We ran r2SCAN meta-GGA on CaLa3Sb2 (I4mm) and found that its total magnetic moment per atom is 0.14 μB per atom.
We ran r2SCAN meta-GGA on Ga4GeSiTe2 (P-42c) and found that its total magnetic moment per atom is 0.00 μB per atom.
When Mg3Pd (Pnma) is calculated with DFT (PBE), the total magnetic moment per atom is 0.00 μB per atom.
When SmMnC2 (Amm2) is calculated with r2SCAN meta-GGA (remark: 4f moments left out), the total magnetic moment per atom is 0.62 μB per atom.
When KPt4SbTe3 (C2/m) is calculated with r2SCAN meta-GGA, the total magnetic moment per atom is 0.00 μB per atom.
When Na2MnTe2 (Ibam) is calculated with r2SCAN meta-GGA, the total magnetic moment per atom is 0.00 μB per atom.
We ran r2SCAN meta-GGA on YZn3 (Pnma) and found that its total magnetic moment per atom is 0.00 μB per atom.
When Li5Pd6In5 (P-1) is calculated with r²SCAN+rVV10, the total magnetic moment per atom is 0.00 μB per atom.
When PaUTc2 (Fm-3m) is calculated with DFT (PBE), the total magnetic moment per atom is 0.41 μB per atom.
We ran r2SCAN meta-GGA on RuIrP (F-43m) and found that its total magnetic moment per atom is 0.00 μB per atom.
When Ce3Cr2N6 (I4/mmm) is calculated with r2SCAN meta-GGA, the total magnetic moment per atom is 0.00 μB per atom.
We ran DFT (PBE) on Heusler Ni2NbSn and found that its total magnetic moment per atom is 0.00 μB per atom.
When Ni2RhPd2 (I4mm) is calculated with r2SCAN meta-GGA, the total magnetic moment per atom is 0.71 μB per atom.
We ran r2SCAN meta-GGA on Cs2NiAs2 (Cmcm) and found that its total magnetic moment per atom is 0.00 μB per atom.
When CsIn4Br5 (I4) is calculated with r²SCAN+rVV10, the total magnetic moment per atom is 0.00 μB per atom.
When AsOI (P21) is calculated with r²SCAN+D4, the total magnetic moment per atom is 0.00 μB per atom.
We ran HSEsol on CsAuTe (Pnma) and found that its total magnetic moment per atom is 0.00 μB per atom.
When UAuSi (Pnma) is calculated with DFT (PBE), the total magnetic moment per atom is 0.96 μB per atom.
We ran r²SCAN+rVV10 on Li3AgGe (R-3m) and found that its total magnetic moment per atom is 0.00 μB per atom.
We ran DFT (PBE) on HoCuSi (P63/mmc) (remark: 4f moments left out) and found that its total magnetic moment per atom is 0.00 μB per atom. In experiments on it, the saturation moment per atom is 3.157 μB (in a saturating field, magnetization).
When Ca5Ru9Si4 (R-3m) is calculated with r2SCAN meta-GGA, the total magnetic moment per atom is 0.14 μB per atom.
When RbKO (F-43m) is calculated with DFT (PBEsol), the total magnetic moment per atom is 0.00 μB per atom.
We ran r2SCAN meta-GGA on TlCa2AsTe4 (P21/m) and found that its total magnetic moment per atom is 0.00 μB per atom.
When CaBr2 (C2/c) is calculated with r²SCAN+rVV10, the total magnetic moment per atom is 0.00 μB per atom.
When ScH2(BH4) (Pban) is calculated with r²SCAN+rVV10, the total magnetic moment per atom is 0.00 μB per atom.
When Hf5Si3B (P63/mcm) is calculated with r²SCAN+rVV10, the total magnetic moment per atom is 0.00 μB per atom.
We ran HSE06 hybrid DFT on ThO(OH)Cl (P3m1) and found that its total magnetic moment per atom is 0.00 μB per atom.
When SrLaAsTe (P4/mmm) is calculated with DFT (PBE), the total magnetic moment per atom is 0.00 μB per atom.
We ran r²SCAN+rVV10 on CsSnBSe3 (Pm) and found that its total magnetic moment per atom is 0.00 μB per atom.
When Nb5Mo2Re (P4/mmm) is calculated with DFT (PBE), the total magnetic moment per atom is 0.00 μB per atom.
We ran r2SCAN meta-GGA on Fe2Al (P-3m1) and found that its total magnetic moment per atom is 1.60 μB per atom.
We ran HSE06+D3 on Cu2ZrCl6 (R-3) and found that its total magnetic moment per atom is 0.00 μB per atom.